Zr3Zn4Se (I4/mcm) / DFT-r2SCAN / electric field gradient Vzz at Zn: 2.01 ×10²¹ V/m² / asymmetry parameter of the electric field gradient at Zn: 0.24 / size of the Zn NMR quadrupolar coupling CQ: 5.93 MHz / highest NQR transition frequency for Zn: 1.76 MHz / electric field gradient Vzz at Se: -7.92 ×10²¹ V/m² / asymmetry parameter of the electric field gradient at Se: 0.00
Co2NbO24P6Ti3 (R3, rhombohedral) / r2SCAN+U / electric field gradient Vzz at Nb: -3.74 ×10²¹ V/m² / asymmetry parameter of the electric field gradient at Nb: 0.00 / size of the Nb NMR quadrupolar coupling CQ: 28.9 MHz / highest NQR transition frequency for Nb: 4.82 MHz
brookite O2Ti / DFT-r2SCAN / electric field gradient Vzz at Ti: -1.99 ×10²¹ V/m² / asymmetry parameter of the electric field gradient at Ti: 0.92 / size of the Ti NMR quadrupolar coupling CQ: 11.9 MHz / highest NQR transition frequency for Ti: 2.32 MHz; vs observed: O2Ti (I41/amd): quadrupole coupling 4.79 MHz (for Ti, for ⁴⁹Ti, at room temperature, by nuclear magnetic resonance, on a powder); O2Ti (P42/mnm): field gradient asymmetry 0.19 (for Ti, at room temperature, by nuclear magnetic resonance, on a powder)
CaGa2La2Pd4 (C2/m, monoclinic) / DFT-r2SCAN / electric field gradient Vzz at Ca: -2.92 ×10²¹ V/m² / asymmetry parameter of the electric field gradient at Ca: 0.52 / size of the Ca NMR quadrupolar coupling CQ: 2.88 MHz / highest NQR transition frequency for Ca: 0.601 MHz / electric field gradient Vzz at La: 6.33 ×10²¹ V/m² / asymmetry parameter of the electric field gradient at La: 0.08
Cd4F12Rb3 (Im-3m, cubic) / DFT-r2SCAN / electric field gradient Vzz at F: 12.3 ×10²¹ V/m² / asymmetry parameter of the electric field gradient at F: 0.05
BiGaF6 (R-3) / DFT-r2SCAN / electric field gradient Vzz at Bi: -3.23 ×10²¹ V/m² / asymmetry parameter of the electric field gradient at Bi: 0.00 / size of the Bi NMR quadrupolar coupling CQ: 32.9 MHz / highest NQR transition frequency for Bi: 5.49 MHz / electric field gradient Vzz at Ga: -0.56 ×10²¹ V/m² / asymmetry parameter of the electric field gradient at Ga: 0.00
CoLa6Sn2 (Fm-3m, cubic) / DFT-r2SCAN / electric field gradient Vzz at La: 13.4 ×10²¹ V/m² / asymmetry parameter of the electric field gradient at La: 0.00 / size of the La NMR quadrupolar coupling CQ: 66.6 MHz / highest NQR transition frequency for La: 14.3 MHz / electric field gradient Vzz at Co: 0.00 ×10²¹ V/m² / electric field gradient Vzz at Sn: 0.00 ×10²¹ V/m²
COSc2 (Pmmn, orthorhombic) / DFT-r2SCAN / electric field gradient Vzz at C: 0.39 ×10²¹ V/m² / asymmetry parameter of the electric field gradient at C: 0.41 / electric field gradient Vzz at O: -0.57 ×10²¹ V/m² / asymmetry parameter of the electric field gradient at O: 0.59 / size of the O NMR quadrupolar coupling CQ: 0.354 MHz / highest NQR transition frequency for O: 0.100 MHz
I5In3Tl2 (C2/m, monoclinic) / r2SCAN+rVV10 / electric field gradient Vzz at Tl: -0.35 ×10²¹ V/m² / asymmetry parameter of the electric field gradient at Tl: 0.59
Cs3MoO8Re (R3m, rhombohedral) / DFT-r2SCAN / electric field gradient Vzz at Mo: -1.44 ×10²¹ V/m² / asymmetry parameter of the electric field gradient at Mo: 0.00 / size of the Mo NMR quadrupolar coupling CQ: 0.765 MHz / highest NQR transition frequency for Mo: 0.229 MHz / electric field gradient Vzz at Re: 0.69 ×10²¹ V/m² / asymmetry parameter of the electric field gradient at Re: 0.00
B3MnV (Cmcm, orthorhombic) / DFT-r2SCAN / electric field gradient Vzz at V: 1.90 ×10²¹ V/m² / asymmetry parameter of the electric field gradient at V: 0.02 / size of the V NMR quadrupolar coupling CQ: 2.39 MHz / highest NQR transition frequency for V: 0.511 MHz / electric field gradient Vzz at Mn: -1.08 ×10²¹ V/m² / asymmetry parameter of the electric field gradient at Mn: 0.48
AlFe4Nb (F-43m, cubic) / DFT-r2SCAN / electric field gradient Vzz at Nb: 0.00 ×10²¹ V/m² / electric field gradient Vzz at Fe: -8.15 ×10²¹ V/m² / asymmetry parameter of the electric field gradient at Fe: 0.00 / electric field gradient Vzz at Al: 0.00 ×10²¹ V/m²
F2K3NaO6P2 (P-3m1, trigonal) / DFT-r2SCAN / electric field gradient Vzz at O: 7.65 ×10²¹ V/m² / asymmetry parameter of the electric field gradient at O: 0.30 / size of the O NMR quadrupolar coupling CQ: 4.74 MHz / highest NQR transition frequency for O: 1.40 MHz / electric field gradient Vzz at F: 15.7 ×10²¹ V/m² / asymmetry parameter of the electric field gradient at F: 0.00
CaGa2P2 (P63/mmc, hexagonal) / DFT-r2SCAN / electric field gradient Vzz at Ca: 0.27 ×10²¹ V/m² / asymmetry parameter of the electric field gradient at Ca: 0.00 / size of the Ca NMR quadrupolar coupling CQ: 0.265 MHz / highest NQR transition frequency for Ca: 0.057 MHz / electric field gradient Vzz at Ga: -6.25 ×10²¹ V/m² / asymmetry parameter of the electric field gradient at Ga: 0.00
Mg2MnS6Ti2 (C2/m, monoclinic) / DFT-r2SCAN / electric field gradient Vzz at Mg: -0.12 ×10²¹ V/m² / asymmetry parameter of the electric field gradient at Mg: 0.45 / size of the Mg NMR quadrupolar coupling CQ: 0.578 MHz / highest NQR transition frequency for Mg: 0.167 MHz / electric field gradient Vzz at Mn: -2.06 ×10²¹ V/m² / asymmetry parameter of the electric field gradient at Mn: 0.21
Cs3I8PbTl3 (R-3m, rhombohedral) / r2SCAN+rVV10 / electric field gradient Vzz at Cs: -5.49 ×10²¹ V/m² / asymmetry parameter of the electric field gradient at Cs: 0.13 / size of the Cs NMR quadrupolar coupling CQ: 0.455 MHz / highest NQR transition frequency for Cs: 0.097 MHz / electric field gradient Vzz at Tl: 3.25 ×10²¹ V/m² / asymmetry parameter of the electric field gradient at Tl: 0.33
elpasolite Cs2F6NaSc (Fm-3m, cubic) / DFT-r2SCAN / electric field gradient Vzz at Cs: 0.00 ×10²¹ V/m² / electric field gradient Vzz at Na: 0.00 ×10²¹ V/m² / electric field gradient Vzz at Sc: 0.00 ×10²¹ V/m² / electric field gradient Vzz at F: 2.94 ×10²¹ V/m² / asymmetry parameter of the electric field gradient at F: 0.00
Li6Mn5O12Sb (C2, monoclinic) / r2SCAN+U / electric field gradient Vzz at Sb: 9.61 ×10²¹ V/m² / asymmetry parameter of the electric field gradient at Sb: 0.18 / size of the Sb NMR quadrupolar coupling CQ: 126 MHz / highest NQR transition frequency for Sb: 37.6 MHz
B2Fe2La (I4/mmm, tetragonal) / DFT-r2SCAN / electric field gradient Vzz at B: 0.98 ×10²¹ V/m² / asymmetry parameter of the electric field gradient at B: 0.00 / size of the B NMR quadrupolar coupling CQ: 0.960 MHz / highest NQR transition frequency for B: 0.480 MHz
Ca2Au3 (P4/mbm) / DFT-r2SCAN / electric field gradient Vzz at Ca: 1.95 ×10²¹ V/m² / asymmetry parameter of the electric field gradient at Ca: 0.24 / size of the Ca NMR quadrupolar coupling CQ: 1.92 MHz / highest NQR transition frequency for Ca: 0.410 MHz
AuIrSe2 (R-3m, rhombohedral) / DFT-r2SCAN / electric field gradient Vzz at Se: 5.44 ×10²¹ V/m² / asymmetry parameter of the electric field gradient at Se: 0.00
Cs2In2O16Te6 (P-1, triclinic) / DFT-r2SCAN / electric field gradient Vzz at Cs: 5.52 ×10²¹ V/m² / asymmetry parameter of the electric field gradient at Cs: 1 / size of the Cs NMR quadrupolar coupling CQ: 0.458 MHz / highest NQR transition frequency for Cs: 0.088 MHz
Sr2ZnRhO6 (Fm-3m) / DFT-r2SCAN / electric field gradient Vzz at Sr: 0.21 ×10²¹ V/m² / asymmetry parameter of the electric field gradient at Sr: 0.00 / size of the Sr NMR quadrupolar coupling CQ: 1.53 MHz / highest NQR transition frequency for Sr: 0.254 MHz / electric field gradient Vzz at Zn: -0.098 ×10²¹ V/m² / asymmetry parameter of the electric field gradient at Zn: 0.00
KN3O11Pu (C2/c, monoclinic) / r2SCAN+U / electric field gradient Vzz at K: -1.04 ×10²¹ V/m² / asymmetry parameter of the electric field gradient at K: 0.28 / size of the K NMR quadrupolar coupling CQ: 1.52 MHz / highest NQR transition frequency for K: 0.771 MHz